r2SCAN run on Hf2PdZn3 (No. 69) finished: reflectance (λ = 450 nm) = 50 %, reflectance (λ = 550 nm) = 57 %, reflectance (λ = 633 nm) = 59 %, reflectance (λ = 650 nm) = 58 %
r2SCAN+rVV10 with HSE06 band edges run on kesterite AgCuSe4SnZn, Sn-site Al finished: acceptor ionization energy (−1/0) = 0.03 eV, (−1/0) CTL below the CBM = 0.76 eV
r2SCAN+rVV10 with HSE06 band edges run on hexagonal PtSb (10-10)/rhombohedral Bi2Se3 (0001) (remark: this method failed a lab check: a barrier's change between two metals on one substrate) finished: barrier height Φ_Bp = 1.02 eV
r2SCAN run on AsCCuLi2O7 (No. 11) finished: magnetic moment = 0.00 μB per atom
r2SCAN+rVV10 run on CsHgPrSe3 (No. 63) finished: centre of gravity of the occupied Se 4p states with respect to the top of the valence band = -1.54 eV
r2SCAN run on Au9Sn (C2/m) finished: Au–Au nearest-neighbor distance = 2.89 Å, minimum gold–tin bond distance d_min = 2.93 Å
r2SCAN+D3(BJ) run on CdI2-type HfSe2, under an applied pressure of 1.5 GPa (remark: doubtful: two programs disagree under rev-vdW-DF2) finished: calculated energy band gap = 0.60 eV; vs lab value: HfSe2 (CdI2-type layered hexagonal, P-3m1) at ambient pressure: band gap = 1.22 eV (single crystal, 300 K, optical absorption)
r2SCAN run on Mg2ZnGa3 (Cm) finished: avg. Bader vol. (Mg) = 7.1 Å^3, avg. Bader vol. (Zn) = 19.4 Å^3, avg. Bader vol. (Ga) = 25.2 Å^3
GAM run on AsLa2O2SbZn2 (No. 99) finished: lowest zone-center optical phonon frequency (negative if imaginary) = 40.76 cm^-1
r2SCAN run on CuGe4IrLa2 (No. 38) finished: elastic modulus c11 = 152 GPa, elastic modulus c12 = 69.8 GPa, elastic modulus c13 = 78.1 GPa, elastic modulus c22 = 142 GPa, elastic modulus c23 = 67.5 GPa, elastic modulus c33 = 175 GPa
r2SCAN run on InGa4Sn (P6/mmm) finished: plasma energy ħω_p = 7.86 eV, r.m.s. Fermi speed = 11.5 ×10⁵ m/s, ρλ = 9.68 ×10⁻¹⁶ Ω m², min. plasma freq. = 7.01 eV, largest principal plasma frequency = 8.24 eV, ρλ product along the best axis = 8.68 ×10⁻¹⁶ Ω m²
r2SCAN run on BaCu3 (R-3m) finished: hyperbolic bandwidth = 0.00 eV, average interband ε₂ between 800 and 2500 nm = 35